Calculated properties

formula	space group	system	experimental value	functional	remark	maximum zone-center phonon frequency (no LO-TO splitting) [cm⁻¹]
hexagonal TiZrCSe	#187	-	-	DFT-PBEsol	without LO-TO splitting	573
orthorhombic barium magnesium arsenide Ba2MgAs2	#36	-	-	r2SCAN+rVV10	without LO-TO splitting	255
tetragonal MnAgCuSiTe4	#82	-	-	PET-OMat-S (machine-learned potential)	without LO-TO splitting	321
orthorhombic Ga	#63	under 3 GPa	Ga (Cmce) at ambient pressure: highest zone-centre phonon = 246 cm⁻¹ (Raman scattering)	DFT-PBEsol	without LO-TO splitting	205